{"formula": "(100) Na3TaS4 surface", "sg": "I-42m, No. 121", "case": "15.4 Å film", "xc": "WC", "surface electron affinity [eV]": 3.53}
{"formula": "Fe(SeO4)Cl", "sg": "P4/nmm, No. 129", "xc": "r2SCAN+U shifted to the HSE06 gap", "refractive index at 589 nm (across c)": 1.99, "refractive index at 589 nm (along c)": 2.24}
{"formula": "amorphous In2O3-SnO2-WO3 (molar ratio 51.5:39.4:9.1)", "xc": "r2SCAN+rVV10", "remark": "a learned potential made the glass", "mean Born charge (In) [e]": 3.35, "mean Born charge (O) [e]": -2.13, "mean Born charge (Sn) [e]": 4.07, "mean Born charge (W) [e]": 5.75}
{"formula": "La2Cu5Ga3", "sg": "Ibam", "case": "(021) surface", "xc": "DFT-r2SCAN", "surface energy [J/m2]": 1.22}
{"formula": "AgAlTe2", "sg": "I-42d, No. 122", "case": "+1.6% biaxial strain in the (110) plane, other dimensions held", "xc": "DFT-r2SCAN", "static dielectric constant": 9.8}
{"formula": "Ta2MoRe", "sg": "Fm-3m, No. 225", "xc": "DFT-r2SCAN", "volume [Å³/atom]": 16.4}
{"formula": "VFe4AlSi2", "sg": "R-3m", "xc": "DFT-r2SCAN", "electron Frohlich coupling": 0.461, "electron polaron binding [meV]": 25, "hole Frohlich coupling": 0.206, "hole polaron binding [meV]": 11, "hole polaron mass [m_e]": 0.68, "mean longitudinal polar phonon [meV]": 54}
{"formula": "GaAl6As7", "sg": "R3m, No. 160", "xc": "DFT-r2SCAN", "mean electron effective mass [m_e]": 0.33}
{"formula": "Li4RhIn", "sg": "P21/m, No. 11", "xc": "DFT-r2SCAN", "states at the Fermi level [per eV per atom]": 0.39}
{"formula": "(11-20) Bi3ScS6 surface", "sg": "R-3, No. 148", "case": "top layer Bi, then S, from the bulk band edges", "xc": "DFT-HSE06", "surface ionization energy [eV]": 5.84}
{"formula": "perovskite CsCaF3", "case": "cesium vacancy defect (Vac_{Cs}), in the growth that favours it most", "xc": "r2SCAN with HSE06 band edges", "remark": "further charges may be stable", "formation energy with Fermi level at valence band top (charge +1) [eV]": 2.53, "formation energy with Fermi level at valence band top (charge 0) [eV]": 1.60, "formation energy with Fermi level at valence band top (charge -1) [eV]": 3.55}
{"formula": "Ba2FeScO6", "sg": "Fm-3m, No. 225", "case": "at 600 K", "xc": "r2SCAN+U", "frequency below which heat is carried in 100 nm grains (50%) [cm-1]": 86, "frequency below which heat is carried in 100 nm grains (90%) [cm-1]": 287}
{"formula": "HgZn3O4", "sg": "Pmn21", "xc": "DFT-HSE06", "calculated least direct gap [eV]": 1.23}
{"formula": "Nb3Cu3C", "sg": "Fd-3m, No. 227", "xc": "DFT-r2SCAN", "mean Bader charge (Nb) [e]": 1.12, "mean Bader charge (Cu) [e]": -0.46, "mean Bader charge (C) [e]": -1.98}
{"formula": "SrScPuO6", "sg": "P-31c, No. 163", "xc": "r2SCAN+U", "formation energy [eV/atom]": -3.02}
{"formula": "Ni5Cu4", "sg": "I4/mmm, No. 139", "xc": "WC", "density of states within about 0.4 eV of the Fermi level [states/eV per atom]": 1.496}
{"formula": "Ga4Sb3As", "sg": "I-42m", "case": "(101) surface, ending in half a plane of Sb over Ga", "xc": "r2SCAN+rVV10", "tensile surface stress averaged over directions [N/m]": 1.5}
{"formula": "VIrGe", "sg": "F-43m, No. 216", "xc": "DFT-PBEsol", "Poisson's ratio (Hill average)": 0.350, "longitudinal speed of sound in a polycrystal [km/s]": 5.210, "transverse speed of sound in a polycrystal [km/s]": 2.501, "elastic Debye temperature [K]": 331.9}
{"formula": "BaNiAs2", "sg": "Fmm2", "xc": "DFT-r2SCAN", "resistivity times mean free path along worst axis [×10⁻¹⁶ Ω m²]": 180}
{"formula": "VNiRh2", "sg": "R-3m", "xc": "DFT-r2SCAN", "log moment slope with log volume": 11.1, "hydrostatic bulk modulus [GPa]": 237}
{"formula": "K2AgAuTe2", "sg": "P-6m2, No. 187", "xc": "r2SCAN+rVV10", "states at Fermi level with spin-orbit coupling [per eV per atom]": 0.008}
{"formula": "Ag25Bi3O18", "sg": "P-3, No. 147", "xc": "DFT-r2SCAN", "mean Bader charge (Ag) [e]": 0.51, "mean Bader charge (Bi) [e]": 2.16, "mean Bader charge (O) [e]": -1.06}
{"formula": "C21H13NOS2", "sg": "P-1", "xc": "r2SCAN+rVV10", "electrons per atom (filled shells, C 2p)": 2.7, "band centre from the valence band top (filled shells, C 2p) [eV]": -5.58, "electrons per atom (filled shells, H 1s)": 0.7, "band centre from the valence band top (filled shells, H 1s) [eV]": -6.44, "electrons per atom (filled shells, O 2p)": 3.8, "band centre from the valence band top (filled shells, O 2p) [eV]": -6.26}
{"formula": "KBi5S8", "sg": "Cm, No. 8", "xc": "DD-r2SCANH with spin-orbit coupling", "excess of the least direct gap over the band gap by DD-r2SCANH [eV]": 0.14}
{"formula": "CaPb2MgO6", "sg": "R3", "xc": "DFT-HSE06", "calculated least direct gap [eV]": 1.94}
{"formula": "In2O3", "sg": "Cmcm", "observed": "In2O3 (R-3c): volume 12.61 Å³/atom (diffraction)", "xc": "MACE-MPA-0 (machine-learned potential)", "volume [Å³/atom]": 12.3}
{"formula": "Y2Ti2O5S2", "sg": "I4/mmm, No. 139", "observed": "band gap 1.9 eV (Ruddlesden-Popper type layered perovskite, tetragonal, powder, UV-vis diffuse reflectance spectroscopy)", "xc": "DFT-r2SCAN", "calculated band gap [eV]": 1.14}
{"formula": "Ca2CuIrO6", "sg": "P-1, No. 2", "xc": "DFT-r2SCAN", "mean spins with what they induce (Cu) [μB]": 0.80, "mean spins with what they induce (Ir) [μB]": 2.63}
{"formula": "Ba4ZrO6", "sg": "R-3c, No. 167", "xc": "DFT-r2SCAN", "hole Frohlich coupling": 3.93, "hole polaron binding [meV]": 227, "hole polaron mass [m_e]": 3.9, "mean longitudinal polar phonon [meV]": 55}
{"formula": "Na2LiCrCl6", "sg": "R3, No. 146", "xc": "r2SCAN+U", "mean electron effective mass [m_e]": 5.20}
{"formula": "In2AlCrSe6", "sg": "C2/c, No. 15", "xc": "DFT-r2SCAN", "electron mass (at 9° from the normal to the ab plane) [m_e]": 1.0, "electron mass (at 9° from a) [m_e]": 1.6, "electron mass (along b) [m_e]": 2.2}
{"formula": "Mn(OH)F", "sg": "R3m, No. 160", "xc": "r2SCAN+U+rVV10", "energy above hull [meV/atom]": 25, "density [g/cm³]": 3.37}